First-principles data

r²SCAN gives BaAg2SnSe4 [P-42c] a mean atomic volume of 28.2 Å3/atom. Experiment gives BaAg2SnSe4 (I222) a volume of 27.81 Å³/atom (298 K, diffraction).
r2SCAN+rVV10 predicts that Zr3Te [I-4] has a mean atomic volume of 22.8 Å3/atom.
PET-OMAD-S (machine-learned potential) gives La3NAs2 [Immm] a mean atomic volume of 25.2 Å3/atom.
vdW-DF-C09 predicts that MgTaO2 [C2/m] has a mean atomic volume of 10.0 Å3/atom.
PET-OMat-S+D3(BJ) (machine-learned potential) gives RbAlS2 [P42/m] a mean atomic volume of 36.8 Å3/atom.
HSE gives AuAlS2 [P2/c] (+0.75% uniaxial strain along [001]) a mean atomic volume of 18.9 Å3/atom.
GGA-PBEsol predicts that Cs2CaThSe4 [P2/m] has a mean atomic volume of 33.3 Å3/atom.
GGA-PBEsol gives ZrNi8 [I4/mmm] (without spin polarization) a mean atomic volume of 11.4 Å3/atom.